{"formula": "quaternary Heusler MnFeCoSi", "xc": "DFT (PBE)", "theoretical density [g cm⁻³]": 7.48, "signed distance to the hull of all other phases (positive above) [meV atom⁻¹]": 7, "cohesive energy [eV/atom]": 4.97, "DOS at EF [per eV per atom]": 0.41}
{"formula": "orthorhombic Hg2 Pd1 Sr1", "sg": "Cmcm", "xc": "r2SCAN meta-GGA", "heat of formation [eV/atom]": -0.6}
{"formula": "CsNb9Se18", "sg": "P-3m1", "case": "wavelength: 555, thickness: 200", "xc": "r²SCAN, for the best-conducting or the mean polarisation", "remark": "above a zero of ε1 at 0.26 eV that is too damped to count", "lowest plasmon energy for the most conductive or the average polarisation [eV]": 7.27}
{"formula": "rhombohedral Ba1 Hg1 O2", "sg": "R-3m", "case": "(0001) in-plane biaxial strain of -1%", "xc": "r2SCAN meta-GGA", "strain along the (0001) plane normal [%]": 0.652}
{"formula": "Li3Mn2OsO6", "sg": "C2/m", "xc": "r2SCAN meta-GGA", "remark": "the magnetic order is undecided", "net magnetic moment μ [μB/atom]": 0.6}
{"formula": "tetragonal Bi1 I2 O2 Sb1", "sg": "P4mm", "xc": "r²SCAN+rVV10", "net magnetic moment μ [μB/atom]": 0.0}
{"formula": "GaAs: GaAs with 2 N and 1 H added, and 2 As and 1 Ga removed, in charge state −2, structure 252f67", "xc": "PBEsol", "ΔE vs. initial structure [eV]": 0.48}
{"formula": "TaCo2Al", "sg": "P4/mmm", "case": "on the lattice of TaRu2Al", "xc": "DFT (PBEsol)", "nearest-neighbor distance averaged over all atoms [Å]": 2.643, "mean bond length between the Co site and its 14 nearest neighbours [Å]": 2.829}
{"formula": "Cs2HgO2", "sg": "I4/mmm", "xc": "r²SCAN+rVV10", "theoretical density [g cm⁻³]": 6.04, "signed distance to the hull of all other phases (positive above) [meV atom⁻¹]": -221, "cohesive energy [eV/atom]": 2.80}
{"formula": "HfNbIr3Zn", "sg": "P4/nmm", "xc": "r2SCAN meta-GGA", "bulk modulus K [GPa]": 240}
{"formula": "orthorhombic K1 Te6 Th2", "sg": "Amm2", "xc": "PBEsol, at 300 K with vibrations", "finite-temperature volume V at 300 K (DFT-PBEsol, vibrations included) [Å³ per atom]": 35.50}
{"formula": "tetragonal As4 Ge2 Mg1 Zn1", "sg": "I-4", "xc": "a fit to the RPA's screening (on r²SCAN's bands)", "screening parameter μ [Å⁻¹]": 1.17}
{"formula": "tetragonal Br5 Cs6 F7 V2", "sg": "P4/mmm", "xc": "r²SCAN+U", "remark": "the magnetic order is undecided", "maximum atomic magnetic moment μ_max [μB]": 1.50, "saturation magnetic polarisation Js [T]": 0.09, "energy of the lowest non-ferromagnetic order relative to the ferromagnetic state [meV per magnetic atom]": 0.0}
{"formula": "orthorhombic PuF4 (plutonium tetrafluoride)", "sg": "Fmm2", "xc": "r2SCAN meta-GGA", "V/N [Å³ per atom]": 13}
{"formula": "Heusler ScPd2Pb", "xc": "r2SCAN meta-GGA", "theoretical density [g cm⁻³]": 10.56, "signed distance to the hull of all other phases (positive above) [meV atom⁻¹]": -7, "cohesive energy [eV/atom]": 4.46, "DOS at EF [per eV per atom]": 0.44}
{"formula": "rhombohedral S5 Sc3 Tm2", "sg": "R-3m", "xc": "DFT (PBE)", "theoretical density [g cm⁻³]": 5.63, "signed distance to the hull of all other phases (positive above) [meV atom⁻¹]": 3, "DOS at EF [per eV per atom]": 0.53}
{"formula": "Hf1 Se1 Te1", "case": "2D slab, parallel-stacked bilayer, Te on top of Te", "xc": "vdW-DF2", "interlayer binding energy of the bilayer [J/m2]": 0.237}
{"formula": "tetragonal Fe1 Gd2 S5 Sr1", "sg": "I4/mcm", "xc": "PBE+U", "largest on-site spin moment [μB]": 6.880}
{"formula": "α-SnO", "sg": "P4/nmm", "case": "sheet, 5 layers", "xc": "rev-vdW-DF2", "energy of cleavage [J/m2]": 0.4}
{"formula": "cubic Al4 Pt4 Si3", "sg": "P-43m", "xc": "r2SCAN meta-GGA", "solar absorptance of a flat surface [%]": 31, "plasmonic quality factor −ε1/ε2 at 532 nm": 1.10, "reflectance R at λ = 532 nm [%]": 70, "daylight transmittance at a film thickness of 10 nm [%]": 30, "polarization-dependent reflectance difference (532 nm) [points]": 0}
{"formula": "rhombohedral ordered Mg0.5Zn0.5O", "sg": "R-3m", "case": "+1% [0001] uniaxial strain", "xc": "DFT (PBEsol)", "static k value": 17}
{"formula": "tetragonal Ir1 O4 Rh1", "sg": "I4_1md", "xc": "r2SCAN meta-GGA", "remark": "the magnetic order is undecided", "maximum atomic magnetic moment μ_max [μB]": 0.09, "saturation magnetic polarisation Js [T]": 0.05, "spin polarization ratio at the Fermi energy (absolute value) [%]": 8, "energy of the lowest non-ferromagnetic order relative to the ferromagnetic state [meV per magnetic atom]": 1}
{"formula": "tetragonal Ag2 K1 S4 Sb1", "sg": "I-42m", "xc": "r2SCAN meta-GGA", "V/N [Å³ per atom]": 25, "experiment": "volume 25.01 Å³/atom (diffraction)"}
{"formula": "K2RhF6 (potassium hexafluororhodate(IV))", "case": "film, in (10-10) orientation,, ~10 Å thick, outermost K replaced by Rb", "xc": "r2SCAN meta-GGA", "net magnetic moment μ [μB/atom]": 0.1}